{"compound": "MgCu5", "space_group": "P-62m", "method": "GGA-PBEsol", "lowest optical-branch frequency at the BZ center (negative for an imaginary mode) [cm⁻¹]": 122.3}
{"compound": "BaTe4O9", "space_group": "C2/c", "system": "C on O's site, site 8f at 0.01 0.5 0.06, in the growth that favours it most", "method": "r2SCAN with HSE06 band edges", "remark": "further charges may be stable", "defect formation energy at mid-gap [eV]": 5.42}
{"compound": "Ni3Sb", "space_group": "I4/mmm", "method": "MACE-MPA-0 (machine-learned potential)", "average volume per atom [Å³/atom]": 12.8, "experiment": "Ni3Sb (Pmmn): volume = 13.02 Å³/atom (diffraction)"}
{"compound": "Ca2ZnMoO6", "space_group": "P21/c", "method": "r2SCAN shifted to the HSE06 gap", "photon energy at which the direct absorption coefficient reaches 1 μm⁻¹ [eV]": 3.82, "calculated absorption threshold measured from the band-gap energy [eV]": 0.07, "photon energy at which the direct absorption coefficient reaches 10 μm⁻¹ [eV]": 4.01, "α_direct at λ = 589 nm [per μm]": 0.00, "ideal solar conversion efficiency of a 0.5 micron thick PV cell without phonon-assisted absorption [%]": 0.2}
{"compound": "CuAu-I-type MnPd", "system": "-2.25% [110] uniaxial strain", "method": "GGA-PBEsol", "magnetic moment per atom [μ_B/atom]": 0.00}
{"compound": "Cu2BeSiSe4", "space_group": "I-4", "method": "r²SCAN", "lowest formation energy of an AB + BA antisite defect pair [eV]": 0.50}
{"compound": "Mg6Ga5Sn", "space_group": "Cmmm", "method": "r²SCAN", "shortest Mg–Ga bond length [Å]": 2.91, "minimum Ga–Ga interatomic distance [Å]": 2.94, "shortest Mg–Sn bond length [Å]": 3.05}
{"compound": "AuGeS", "space_group": "Pca21", "method": "r²SCAN", "total DOS at the Fermi energy calculated with SOC [per eV per atom]": 0.29}
{"compound": "Th2RuPt3Si4", "space_group": "P-4m2", "system": "Mössbauer hyperfine parameters of 99Ru", "method": "r²SCAN", "chemical isomer shift of Ru relative to ruthenium metal [mm/s]": -0.40, "eQV_zz(Ru) [mm/s]": -1.01, "electric field gradient Vzz at Ru [×10²¹ V/m²]": -13.1, "EFG asymmetry (Ru)": 0.00}
{"compound": "La4N2O", "space_group": "R-3m", "system": "(11-20) surface, 3.6 Å film", "method": "vdW-DF-cx", "electronic density of states near the Fermi level (within about 0.2 eV) [states/eV per atom]": 1.108}
{"compound": "chalcopyrite CdSiSb2(110) surface", "system": "t_film = 9.0 Å", "method": "r²SCAN", "specific surface energy [J m⁻²]": 0.51}
{"compound": "KVO3", "space_group": "Pbcm", "system": "(010) surface, ending in O over K, from the bulk band edges", "method": "r²SCAN", "valence band maximum below the vacuum level [eV]": 7.05}
{"compound": "Ba3Sc2O6(101) surface", "space_group": "I4/mmm", "system": "ScO-terminated, with O beneath", "method": "r²SCAN", "Sc surface-atom displacement along the outward normal, referenced to the slab center [Å]": -0.16, "O surface-atom displacement along the outward normal, referenced to the slab center [Å]": 0.05}
{"compound": "Cd4TaNbN6", "space_group": "C2", "method": "HSE", "lowest optical-branch frequency at the BZ center (negative for an imaginary mode) [cm⁻¹]": 58.43}
{"compound": "KTlO2", "space_group": "R-3m", "system": "thallium on the potassium site, under the most favorable growth conditions for the defect", "method": "r2SCAN with HSE06 band edges", "remark": "further charges may be stable", "defect formation energy at the valence band maximum (q = +2) [eV]": -3.09, "defect formation energy at the valence band maximum (q = +1) [eV]": -1.32}
{"compound": "MgCr3(SO4)6", "space_group": "R3", "method": "r2SCAN+U", "calculated Eg^dir [eV]": 0.25}